First-principles data

V₃OF₁₁ in P1̄ by r²SCAN+U+rVV10 => θCW -16 K
MgMn3Br8 in R-3m by r²SCAN+U+rVV10 => θCW -0.49 K
ScCrF₆ in Fm3̄m by r²SCAN+U => θCW -9.6 K
Cr₂TiO₄ in I4₁/amd by r²SCAN => θCW -748 K
cobalt hydroxychloride in C2/m by r²SCAN+U => θCW -4.1 K
AcMo₃(BO₃)₄ in R32 by r²SCAN+U => θCW -79 K
Tl₃Fe₂I₈ in P1 by r²SCAN+U+rVV10 => θCW -31 K
defect pyrochlore RbFe₂F₆ by r²SCAN+U => θCW -188 K [expt.: Curie-Weiss temperature = -272 K (from the magnetic susceptibility, on a powder)]
MnP3O9 in P-1 by r²SCAN+U => θCW -16 K
C12H18Fe3N4O18 in P-1 by r²SCAN+U+rVV10 => θCW -7.4 K
Ta₂VPt in Ama2 by r²SCAN => θCW 236 K
SrGdAgS3 in C2/m by r²SCAN => θCW -10 K
Na₂EuMgSb₂ in Pmc2₁ by r²SCAN+U => θCW -8.4 K
BaCo2N2 in I4/mcm by r²SCAN (remark: With all its spins parallel, the crystal lies 1.4 meV per spin above this order in r2SCAN, which is far less than in the model. So its spins don't follow the model, and none of these values can be relied on) => θCW -760 K
CaFeV(P₂O₇)₂ in P1 by r²SCAN+U (remark: Some of its fitted couplings may be false, so none of these values can be relied on) => θCW -11 K
Y₅CoTe₄ in I4/m by r²SCAN => θCW -314 K
RbMgFe₂Cl₈ in C2/m by r²SCAN => θCW 14 K
Cr₂V₂OF₆ in Fd3̄m by r²SCAN+U => θCW 125 K
CuAsO₄ in I4₁md by r²SCAN => θCW -1020 K
OsHCl₆ in P1̄ by r²SCAN+rVV10 => θCW -188 K
Cr₄RuIr₃ in I4/mmm by r²SCAN => θCW -741 K
Zn3Fe2(SeO3)6 in P21/c by r²SCAN+U => θCW -75 K
MnTa2F12 in P-1 by r²SCAN+U+rVV10 => θCW -0.091 K
Gd2Mo3O12 in Pba2 by r²SCAN => θCW -0.56 K
MnMoN2 in P63/mmc by r²SCAN => θCW -921 K
V₂PtGa in P4/mmm by r²SCAN (remark: The state that began with all its spins parallel has moments of quite other sizes, and lies 114 meV per spin above this order in r2SCAN, which is far less than in the model. So its spins don't follow the model, and none of these values can be relied on) => θCW -1110 K
Cu3Mo2O8(OH)2 in P-1 by r²SCAN+U => θCW 3.3 K
CrSi₄O₁₀ in P1̄ by r²SCAN+U => θCW 29 K
VO(SeO₄) in C2/c by r²SCAN => θCW 6.3 K
Ra₄CaMn₂MoO₁₂ in R3m by r²SCAN+U => θCW -45 K
Co2AlB2 in Cmmm by r²SCAN => θCW 91 K
Tl₃MoF₇ in Cm by r²SCAN+U => θCW 0.31 K